DFT results

| compound | symmetry | method | result | measured |
|---|---|---|---|---|
| C4H7NO6 | P2_1/c | r2SCAN+rVV10 shifted to the HSE06 gap | RI (long-wavelength limit) 1.59; electronic dielectric constant 2.51; real part of the complex refractive index at 589 nm 1.60; birefringence Δn at long wavelengths 0.234; optical birefringence at 589 nm 0.246; Abbe number (ν_d) 58 | - |
| Cs5IBr4 | I4/mmm | r2SCAN shifted to the HSE06 gap+SOC | RI (long-wavelength limit) 1.64; electronic dielectric constant 2.68; real part of the complex refractive index at 589 nm 1.67; birefringence Δn at long wavelengths 0.000; optical birefringence at 589 nm 0.000; Abbe number (ν_d) 33 | - |
| Sr6MnIn(BO3)6 | P-1 | r2SCAN+U shifted to the HSE06 gap | RI (long-wavelength limit) 1.75; electronic dielectric constant 3.05; real part of the complex refractive index at 589 nm 1.77; birefringence Δn at long wavelengths 0.063; optical birefringence at 589 nm 0.077; Abbe number (ν_d) 42 | - |
| NiIn10S10 | Pbam | r2SCAN shifted to the HSE06 gap | RI (long-wavelength limit) 3.34; electronic dielectric constant 11.1; real part of the complex refractive index at 589 nm 3.49; birefringence Δn at long wavelengths 0.849; optical birefringence at 589 nm 0.878; absorption threshold for vertical transitions at α = 1 μm⁻¹ 0.36 eV | - |
| CaFe4(PO4)4 | P-1 | r2SCAN+U shifted to the HSE06 gap | RI (long-wavelength limit) 1.73; electronic dielectric constant 2.99; real part of the complex refractive index at 589 nm 1.77; birefringence Δn at long wavelengths 0.055; optical birefringence at 589 nm 0.075; absorption threshold for vertical transitions at α = 1 μm⁻¹ 2.23 eV | - |
| ordered PbZr0.75Ti0.25O3 | Cm | r2SCAN shifted to the HSE06 gap | RI (long-wavelength limit) 2.32; electronic dielectric constant 5.38; real part of the complex refractive index at 589 nm 2.40; birefringence Δn at long wavelengths 0.058; optical birefringence at 589 nm 0.070; Abbe number (ν_d) 22 | - |
| CaHClF2 | P21/m | r2SCAN shifted to the HSE06 gap | RI (long-wavelength limit) 1.64; electronic dielectric constant 2.68; real part of the complex refractive index at 589 nm 1.65; birefringence Δn at long wavelengths 0.063; optical birefringence at 589 nm 0.066; Abbe number (ν_d) 60 | - |
| Ca2GeS4 | P2_1 | r2SCAN shifted to the HSE06 gap | RI (long-wavelength limit) 2.23; electronic dielectric constant 4.99; real part of the complex refractive index at 589 nm 2.32; birefringence Δn at long wavelengths 0.040; optical birefringence at 589 nm 0.043; Abbe number (ν_d) 19 | - |
| La6CoGe2S14 | P3 | r2SCAN shifted to the HSE06 gap | RI (long-wavelength limit) 2.40; electronic dielectric constant 5.78; real part of the complex refractive index at 589 nm 2.51; birefringence Δn at long wavelengths 0.013; optical birefringence at 589 nm 0.013; Abbe number (ν_d) 18 | - |
| SbO2H5Cl6 | C2/c | r2SCAN+rVV10 shifted to the HSE06 gap | RI (long-wavelength limit) 1.78; electronic dielectric constant 3.18; real part of the complex refractive index at 589 nm 1.83; birefringence Δn at long wavelengths 0.023; optical birefringence at 589 nm 0.026; Abbe number (ν_d) 22 | - |
| Li4PtIrO6 | C2 | r2SCAN shifted to the HSE06 gap | RI (long-wavelength limit) 2.37; electronic dielectric constant 5.60; real part of the complex refractive index at 589 nm 1.94; birefringence Δn at long wavelengths 0.317; optical birefringence at 589 nm 1.606; absorption threshold for vertical transitions at α = 1 μm⁻¹ 1.78 eV | - |
| SrLuCuSeS2 | Cmcm | r2SCAN shifted to the HSE06 gap | RI (long-wavelength limit) 2.45; electronic dielectric constant 5.98; real part of the complex refractive index at 589 nm 2.59; birefringence Δn at long wavelengths 0.078; optical birefringence at 589 nm 0.098; absorption threshold for vertical transitions at α = 1 μm⁻¹ 2.96 eV | - |
| Sr2BeUS5 | Cmc2_1 | r2SCAN shifted to the HSE06 gap | RI (long-wavelength limit) 2.31; electronic dielectric constant 5.35; real part of the complex refractive index at 589 nm 2.56; birefringence Δn at long wavelengths 0.240; absorption threshold for vertical transitions at α = 1 μm⁻¹ 1.99 eV | - |
| Sc4O4S3 | Amm2 | r2SCAN shifted to the HSE06 gap | RI (long-wavelength limit) 2.55; electronic dielectric constant 6.52; real part of the complex refractive index at 589 nm 2.73; birefringence Δn at long wavelengths 0.617; optical birefringence at 589 nm 0.828; absorption threshold for vertical transitions at α = 1 μm⁻¹ 3.44 eV | - |
| Cs2Rb2BeSb2 | R-3m | r2SCAN+rVV10 shifted to the HSE06 gap | RI (long-wavelength limit) 2.27; electronic dielectric constant 5.17; real part of the complex refractive index at 589 nm 2.83; birefringence Δn at long wavelengths 0.373; optical birefringence at 589 nm 0.910; absorption threshold for vertical transitions at α = 1 μm⁻¹ 2.10 eV | - |
| CsRbBr2 | P4/mmm | r2SCAN+rVV10 shifted to the HSE06 gap | RI (long-wavelength limit) 1.61; electronic dielectric constant 2.59; real part of the complex refractive index at 589 nm 1.63; birefringence Δn at long wavelengths 0.000; optical birefringence at 589 nm 0.000; Abbe number (ν_d) 38 | - |
| HfF4·3H2O | P2_1/c | r2SCAN+rVV10 shifted to the HSE06 gap | RI (long-wavelength limit) 1.50; electronic dielectric constant 2.25; real part of the complex refractive index at 589 nm 1.51; birefringence Δn at long wavelengths 0.052; optical birefringence at 589 nm 0.054; Abbe number (ν_d) 92 | - |
| Pb(XeF2)3(PF6)2 | C2/m | r2SCAN+rVV10 shifted to the HSE06 gap | RI (long-wavelength limit) 1.62; electronic dielectric constant 2.62; real part of the complex refractive index at 589 nm 1.65; birefringence Δn at long wavelengths 0.124; optical birefringence at 589 nm 0.136; Abbe number (ν_d) 29 | - |
| BaAgPoF | P4/nmm | r2SCAN shifted to the HSE06 gap+SOC | RI (long-wavelength limit) 2.70; electronic dielectric constant 7.28; real part of the complex refractive index at 589 nm 3.04; birefringence Δn at long wavelengths 0.150; optical birefringence at 589 nm 0.143; absorption threshold for vertical transitions at α = 1 μm⁻¹ 1.19 eV | - |
| Ba2Zn7F18 | P-1 | r2SCAN shifted to the HSE06 gap | RI (long-wavelength limit) 1.52; electronic dielectric constant 2.31; real part of the complex refractive index at 589 nm 1.53; birefringence Δn at long wavelengths 0.011; optical birefringence at 589 nm 0.011; Abbe number (ν_d) 92 | - |
| Rb3K4AgF8 | C2/m | r2SCAN shifted to the HSE06 gap | RI (long-wavelength limit) 1.45; electronic dielectric constant 2.10; real part of the complex refractive index at 589 nm 1.46; birefringence Δn at long wavelengths 0.000; optical birefringence at 589 nm 0.000; Abbe number (ν_d) 80 | - |
| SrB2O4 | Pbcn | r2SCAN shifted to the HSE06 gap | RI (long-wavelength limit) 1.61; electronic dielectric constant 2.59; real part of the complex refractive index at 589 nm 1.62; birefringence Δn at long wavelengths 0.101; optical birefringence at 589 nm 0.105; Abbe number (ν_d) 73 | refractive index = 1.66 (powder, at 589 nm, greatest principal value, grain immersion) |
| PdAu2F6 | P-1 | r2SCAN+rVV10 shifted to the HSE06 gap | RI (long-wavelength limit) 2.28; electronic dielectric constant 5.19; real part of the complex refractive index at 589 nm 2.79; birefringence Δn at long wavelengths 0.933; optical birefringence at 589 nm 1.744; absorption threshold for vertical transitions at α = 1 μm⁻¹ 1.99 eV | - |
| KCaMnCl6 | C2/c | r2SCAN+U+rVV10 shifted to the HSE06 gap | RI (long-wavelength limit) 1.75; electronic dielectric constant 3.05; real part of the complex refractive index at 589 nm 1.81; birefringence Δn at long wavelengths 0.161; optical birefringence at 589 nm 0.270; absorption threshold for vertical transitions at α = 1 μm⁻¹ 1.89 eV | - |
| Na2CuCoF6 | P21/c | r2SCAN+U shifted to the HSE06 gap | RI (long-wavelength limit) 1.49; electronic dielectric constant 2.21; real part of the complex refractive index at 589 nm 1.51; birefringence Δn at long wavelengths 0.034; optical birefringence at 589 nm 0.037; Abbe number (ν_d) 32 | - |
| Tl2CuAsO4 | P2_1/c | r2SCAN shifted to the HSE06 gap | RI (long-wavelength limit) 2.17; electronic dielectric constant 4.71; real part of the complex refractive index at 589 nm 2.29; birefringence Δn at long wavelengths 0.031; optical birefringence at 589 nm 0.068; absorption threshold for vertical transitions at α = 1 μm⁻¹ 2.63 eV | - |
| Na3LiCoTeO6 | C2 | r2SCAN+U shifted to the HSE06 gap | RI (long-wavelength limit) 1.79; electronic dielectric constant 3.19; real part of the complex refractive index at 589 nm 1.82; birefringence Δn at long wavelengths 0.055; optical birefringence at 589 nm 0.061; Abbe number (ν_d) 36 | - |